Simulation summary

HSE gives trigonal TlAl3P4 (P3m1) a wavenumber of the lowest-lying optical phonon at the Brillouin zone centre (negative if imaginary) of 50.41 cm-1.
r²SCAN predicts that tetragonal Cs2TlRuOF5 (I4mm) has a ΔE_hull of 16 meV/atom, an energy of cohesion of 3.99 eV/atom, a density of 5.71 g cm⁻³ and an E_form (SOC) of -2.271 eV/atom.
r²SCAN gives orthorhombic Cu3Mo2O9 (Pnma) a mean on-site force constant Φ_ii of Cu of 200 N/m, a mean on-site force constant Φ_ii of Mo of 931 N/m and a mean on-site force constant Φ_ii of O of 253 N/m.
r²SCAN gives Co8NiPd (P4/m) a volume of 11.4 Å³/atom.
r²SCAN+rVV10 predicts that tetragonal UBiSb (P4/nmm) has a plasma frequency ω_p of 2.80 eV, a r.m.s. Fermi speed of 4.03 ×10⁵ m/s, a λ × ρ_0 of 29.6 ×10⁻¹⁶ Ω m², a lowest free-carrier plasma energy of 1.38 eV, an ω_p,max of 3.29 eV and a ρλ product along the best axis of 22.0 ×10⁻¹⁶ Ω m².
r²SCAN+rVV10 gives a Pu2C3-type Y2C3(100)/fcc Al(100) stack a W_sep of 1.78 J/m^2, a minimum atom–atom distance between film and substrate of 2.03 Å and a ΔΦ (Y2C3 relative to Al) of -1.26 eV.
r²SCAN gives wurtz-stannite Ag2CdGeS4 a volume of 23.0 Å³/atom.
r²SCAN+U gives LiTiSi2O6 clinopyroxene (C2/c) a first-order pressure coefficient of the electronic gap of -20.4 meV/GPa, a calculated bandgap volume deformation potential α_V of 2.44 eV, a calculated logarithmic volume derivative of the minimum direct bandgap of 2.57 eV, a logarithmic derivative of the magnetic moment with respect to volume of 0.09 and a bulk modulus of 120 GPa.
GGA-PBEsol gives B1 YN (+3% uniaxial strain along [001]) a volume of 14.6 Å³/atom. As measured, unstrained YN (Fm-3m) has a volume of 14.50 Å³/atom (diffraction).
r²SCAN+rVV10 predicts that trigonal ordered WSe1.5Te0.5 (P3m1) (+1.5% biaxial strain in the (0001) plane) has a strain along the (0001) plane normal of -0.663 %.
r²SCAN+rVV10 predicts that C14H16CdN2O6S (C2/c) has a K/G of 2.29, a longitudinal speed of sound of 4.19 km s⁻¹, a shear sound velocity of 2.20 km s⁻¹, a v_m of 2.46 km s⁻¹, a Debye temperature θ_D of 353 K and a minimum lattice contribution to the thermal conductivity of 1.1 W/mK.
r²SCAN gives cubic Y4PtZn (F-43m) a free-carrier plasma energy without interband screening of 1.54 eV, a lowest plasmon energy of 12.57 eV, a solar energy absorption of an opaque layer of 43 %, a luminous transmittance T_lum for a 10 nm thin film of 21 % and an interband ε_2 averaged over 800–2500 nm of 33.
r²SCAN predicts that the (011) surface of CrN (Immm) (ending in half a plane of Cr over N) has a Δz of surface Cr (positive away from the slab center) of -0.33 Å.
HSE06 on a learned potential's paths gives cadmium diffusion via vacancies in monoclinic Hg2CdS3 (Cc) (ion charge: 2, path: the easiest) a migration energy barrier of 0.90 eV.
r²SCAN predicts that a hexagonal Zr4SiC2(10-12) slab (P63/mmc) has a γ_surf of 1.89 J/m^2.
HSE06 with spin–orbit coupling gives holes in Ba2Ca2BiSbS (I4mm) a peak relaxation-time-normalized power factor at 300 K of 5.0 ×10¹⁰ W/(m K² s), a peak relaxation-time-normalized power factor at 600 K of 10 ×10¹⁰ W/(m K² s) and a peak relaxation-time-normalized power factor at 900 K of 16 ×10¹⁰ W/(m K² s).